Simulation summary

- LiTiCl4 (Fmmm): r2SCAN+rVV10 density ρ 2.54 g/cc, energy relative to competing phases 27 meV/atom, energy of cohesion 3.97 eV atom⁻¹
- KLi2As (Pmmn): DFT-PBE calculated minimum direct energy gap 0.69 eV
- KPdO(PO4) (C2/m): r2SCAN+rVV10 formation energy from the elements -1.65 eV atom⁻¹
- In2AlP2As (I-4m2): PET-OMat-S (machine-learned potential) V/N 25.3 Å³/atom
- LaVGe3 (P6_3/mmc): r2SCAN+rVV10, from the Fermi surface mean intraband plasma frequency 0.74 eV
- Sc2NH (R-3m): DFT-r2SCAN density ρ 3.73 g/cc, energy of cohesion 5.06 eV atom⁻¹, density of states at the Fermi level 0.50 per eV per atom
- Nd2Cd4Sb2As3 (R-3m): DFT-r2SCAN formation energy from the elements -0.68 eV atom⁻¹
- AgIn (P3m1): DFT-PBEsol formation energy from the elements 0.05 eV atom⁻¹
- crystal of CdTe grown at anion share 0.9 and a temperature of 900 °C, with copper doping of 10^18.5 per cm³: VASP (PBEsol with hybrid band edges) common logarithm of the number of holes per cubic centimeter 17.50, acceptor transition level relative to the VBM 0.143 eV, log10 of the solubility limit in cm⁻³ 19.72, chemical-potential supersaturation -0.326 eV
- zinc-blende AlP (F-43m), +2% uniaxial strain along [001]: GFN1-xTB (tight binding) V/N 21.7 Å³/atom
- KBS2 (R-3c): DFT-r2SCAN V/N 24.9 Å³/atom [experiment: volume = 24.41 Å³/atom (diffraction)]
- rhombohedral BiFeO3, Sn dopant on a Bi site (SnBi), sublattice concentration 1/6: DFT-PBEsol cell parameter a 5.504 angstrom, lattice constant c 13.73 angstrom, mean distance between the dopant and its 6 nearest neighbours 2.142 angstrom, atomic volume change ΔΩ/Ω_0 -0.817 %
- BaP2N4 (F-43m): DFT-r2SCAN electronic dielectric permittivity ε_el (r2SCAN meta-GGA) 4.12
- LaAuTe (Pnma): DFT-PBE V/N 29.4 Å³/atom
- Sc3Be3Ge2Si (P-6m2): DFT-r2SCAN density ρ 4.01 g/cc, energy of cohesion 4.63 eV atom⁻¹, density of states at the Fermi level 0.43 per eV per atom
- ordered Ba0.5Sr0.5Ag (P4/nmm): r2SCAN+rVV10 formation energy from the elements 0.01 eV atom⁻¹